Calculations on NaCl-type barium monotelluride (under 3 GPa pressure) with PET-OMAD-S (machine-learned potential) yield a volume per atom of 38.6 Å³/atom. As measured, BaTe (Fm-3m) at ambient pressure has a volume of 42.62 Å³/atom (diffraction).
Calculations on SrSc2Se4 (P2/m) with r²SCAN+rVV10 (remark: without LO-TO splitting) yield a highest-frequency Γ mode without LO–TO splitting of 292 cm^-1.
Calculations on Ag (Fm-3m) (-3% biaxial strain in the (001) plane) with PW91 yield a near-Fermi-level density of states (DOS, window half-width ≈ 0.2 eV) of 0.259 states/eV per atom, a mean Fermi velocity ⟨vF⟩ of 14.31 10⁵ m/s, an unscreened plasma energy averaged over polarisation directions of 9.331 eV, a basal-plane Drude plasma energy ħω_p of 9.323 eV, an intraband plasma frequency ωp (E ∥ c) of 9.348 eV and a mean ρ0 × λ over crystal directions of 8.262 10⁻¹⁶ Ω m². Experiment gives unstrained Ag (Fm-3m) a plasma energy of 9.2 eV (Drude plasma energy), a plasma energy of 9.2 eV (Drude fit with constant interband permittivity) and a plasma energy of 9.2 eV (optical constants).
Calculations on rhombohedral Br₂Ca₂P₂Th (R3̄m) with r²SCAN+rVV10 yield an effective electron mass mn* in the direction of lowest mass of 0.50 mₑ, a largest principal value of the conduction-band effective mass tensor of 14.2 mₑ, a m*_DOS,e of 2.72 mₑ, an energy of the next band above the CBM at the same k-point, relative to the CBM of 1.42 eV, a minimum CB to CB+1 separation ΔE_min around the CBM of 1.31 eV and an energy separation between the CBM and the opposite-spin conduction band edge of 0.00 eV.
With PBEsol, we obtain for hexagonal BaMg₃Te (P6̄m2) (wavelength: 532, thickness: 10) a minimum principal-axis plasma energy ħω_p,min of 1.77 eV, a reflectivity at 532 nm of 47 %, a plasmonic quality factor −ε1/ε2 at 532 nm of 0.14, a L* of 75, a red–green coordinate a* of 6 and a b* of -1.
Calculations on Rb4Na2Zn2O5 (C2/m) with r²SCAN+rVV10 yield a formation energy per atom of -1.45 eV atom⁻¹.
Calculations on D019 Ni₃Zr with r2SCAN yield a near-Fermi-level density of states (DOS, window half-width ≈ 0.2 eV) of 0.244 states/eV per atom.
Calculations on ScNi2Si2 (I4/mmm) with LDA yield a volume per atom of 13.2 Å³/atom.